DFT-HSE06 gives celestine (SrSO₄) [Pnma] an a-axis lattice constant of 8.378 Å and a lattice parameter b of 5.413 Å. Measurements on it find a = 8.36, b = 5.352, c = 6.858 Å (diffraction, on the paper's own axes). DFT-r2SCAN gives a substitutional Au impurity at the Zn site (Au_Zn) in tetragonal Hg1 Mg2 S4 Zn1 [I-42m] (1 in every 5 substituted) an a-axis lattice constant of 5.693 Å, a c of 11.24 Å, a doped-site bond distance d_avg, averaged over the 4 nearest neighbours of 2.473 Å and a change in average atomic volume of 0.802 %. DFT-r2SCAN predicts that tetragonal Co1 Ga8 Lu2 [P4/mmm] has an a-axis lattice constant of 4.150 Å, a c of 10.87 Å, a calculated density of 8.573 g/cc and a mean nearest-neighbour distance of 2.701 Å. When Co1 Ga8 Lu2 (P4/mmm) is measured, a = 4.181, c = 10.903 Å (tetragonal Ho2CoGa8 type, powder XRD). PBE0 gives Na2MoO4 [Fd-3m] an a-axis lattice constant of 9.115 Å. When it is measured, a = 9.108 Å (spinel, 298 K). DFT (LDA) predicts that Tl3VS4 [I-43m] has an a-axis lattice constant of 7.317 Å. When Tl3VS4 (I-43m) is measured, a = 7.504 Å (diffraction). vdW-DF2 gives ThSi2 [P6/mmm] an a-axis lattice constant of 4.246 Å and a c of 4.247 Å. In the lab, it shows a = 4.136, c = 4.126 Å (AlB2 type, low-temperature form). DFT-PBEsol gives tetragonal B1 Mo1 W1 [P4/mbm] an a-axis lattice constant of 5.520 Å, a c of 4.740 Å, a calculated density of 13.36 g/cc and a mean nearest-neighbour distance of 2.368 Å. DFT-PBEsol gives Cs2NaLi2Br5 [P1] an a-axis lattice constant of 4.461 Å, a lattice parameter b of 8.086 Å, a c of 10.06 Å, a calculated density of 3.583 g/cc, a mean nearest-neighbour distance of 2.820 Å and a shortest center-to-vertex distance in the Cs coordination polyhedron of 3.492 Å. HSE06+D3 predicts that spinel CdIn₂O₄ [Fd-3m] has an a-axis lattice constant of 9.123 Å. Experiment gives it a = 9.166 Å (diffraction). DFT-PBEsol gives thortveitite-type Mn₂P₂O₇ an a-axis lattice constant of 6.617 Å, a lattice parameter b of 8.514 Å, a c of 4.549 Å and a crystallographic angle β of 102.87 °. In experiments on it, a = 6.62, b = 8.578, c = 4.538 Å (powder, 296 K, X-ray diffraction, on the paper's own axes). DFT-r2SCAN predicts that a substitutional Bi impurity at the Sb site (Bi_Sb) in tetragonal As1 B4 P1 Sb2 [I-42m] (1 in every 8 substituted) has an a-axis lattice constant of 4.959 Å, a c of 9.998 Å, a doped-site bond distance d_avg, averaged over the 4 nearest neighbours of 2.295 Å and a change in average atomic volume of 0.760 %. HSE06+D3 gives trigonal Ga3 In5 S1 Se7 [P3m1] (P = 1.5 GPa) an a-axis lattice constant of 3.859 Å, a c of 32.54 Å, a calculated density of 5.413 g/cc, a mean nearest-neighbour distance of 2.542 Å, a shortest center-to-vertex distance in the In coordination polyhedron of 2.595 Å and a longest In–X distance (X = first-shell neighbor) of 2.761 Å. DFT-r2SCAN gives orthorhombic Pb3 Si2 Sn5 [Imm2] (-3% (010) biaxial strain) an a-axis lattice constant of 4.385 Å, a lattice parameter b of 4.684 Å, a c of 31.71 Å, a calculated density of 6.482 g/cc, a mean nearest-neighbour distance of 2.720 Å and a shortest center-to-vertex distance in the Si coordination polyhedron of 2.624 Å. DFT-r2SCAN gives a substitutional Ag impurity at the Tl site (Ag_Tl) in Hf₂TlC MAX phase (1 in every 8 substituted) an a-axis lattice constant of 3.322 Å, a c of 14.77 Å, a doped-site bond distance d_avg, averaged over the 12 nearest neighbours of 3.213 Å and a change in average atomic volume of -0.589 %. r2SCAN+D3 predicts that monoclinic CuF₂ [P2₁/c] has an a-axis lattice constant of 3.314 Å, a lattice parameter b of 4.513 Å, a c of 5.294 Å and a crystallographic angle β of 120.73 °. Measurements on it find a = 3.294, b = 4.568, c = 5.358 Å (4.2 K, neutron powder diffraction, on the paper's own axes). DFT-HSE06 predicts that Rh2O3(II)-type Ga₂O₃ (-1% [001] uniaxial strain) has an a-axis lattice constant of 7.387 Å, a lattice parameter b of 4.995 Å, a c of 5.054 Å, a calculated density of 6.676 g/cc, a mean nearest-neighbour distance of 1.929 Å and a shortest center-to-vertex distance in the O coordination polyhedron of 1.921 Å. When unstrained Ga2O3 (α, corundum, R-3c) is measured, the density is 6.4666 g/cm³. DFT-r2SCAN gives a substitutional Cu impurity at the In site (Cu_In) in InTe-II (1 in every 16 substituted) an a-axis lattice constant of 6.184 Å, a doped-site bond distance d_avg, averaged over the 6 nearest neighbours of 2.935 Å and a change in average atomic volume of -2.120 %. DFT-r2SCAN predicts that orthorhombic La1 Ni1 [Cmcm] (-1% (001) biaxial strain) has an a-axis lattice constant of 3.784 Å, a lattice parameter b of 10.89 Å, a c of 4.379 Å, a calculated density of 7.270 g/cc, a mean nearest-neighbour distance of 2.832 Å and a shortest center-to-vertex distance in the La coordination polyhedron of 2.944 Å. Measurements on La1 Ni1 (Cmcm) find a = 3.907, b = 10.81, c = 4.396 Å (on the paper's own axes). DFT-r2SCAN gives tetragonal Fe1 In1 Rh2 [P4/mmm] an a-axis lattice constant of 3.088 Å, a c of 6.270 Å, a calculated density of 10.46 g/cc, a mean nearest-neighbour distance of 2.650 Å, a shortest center-to-vertex distance in the In coordination polyhedron of 2.771 Å and a longest In–X distance (X = first-shell neighbor) of 3.135 Å. PBE+D3 predicts that orthorhombic Ba1 Cu1 Gd2 O5 [Pnma] has an a-axis lattice constant of 12.267 Å, a lattice parameter b of 5.715 Å and a c of 7.229 Å. Experimentally, it has a = 12.321, b = 5.724, c = 7.226 Å (diffraction, on the paper's own axes). DFT-PBEsol predicts that tetragonal Ni1 Pd2 [I4/mmm] (ferromagnetic (001) sheets with alternating magnetization) has an a-axis lattice constant of 2.716 Å, a c of 10.79 Å, a calculated density of 11.32 g/cc and a mean nearest-neighbour distance of 2.563 Å. DFT-HSE06 gives CsScS2 [P63/mmc] an a-axis lattice constant of 3.878 Å, a c of 15.84 Å, a calculated density of 3.895 g/cc, a mean nearest-neighbour distance of 2.825 Å, a shortest center-to-vertex distance in the S coordination polyhedron of 2.627 Å and a longest S–X distance (X = first-shell neighbor) of 2.627 Å. DFT-r2SCAN gives monoclinic Ba1 S2 Sn1 [P2₁/c] an a-axis lattice constant of 6.123 Å, a lattice parameter b of 12.345 Å, a c of 6.314 Å and a crystallographic angle β of 95.91 °. In the lab, it shows a = 6.092, b = 12.162, c = 6.246 Å (monoclinic, P21/c setting, powder XRD, on the paper's own axes). DFT-PBEsol gives a thin film exposing the (110) face of Mg1 Pd2 Sc3 (approximately 12 Å thick) an a-axis lattice constant of 4.741 Å, a lattice parameter b of 10.14 Å, a mean nearest-neighbour distance of 2.777 Å and a vertical distance between the top and bottom atoms of 9.648 Å.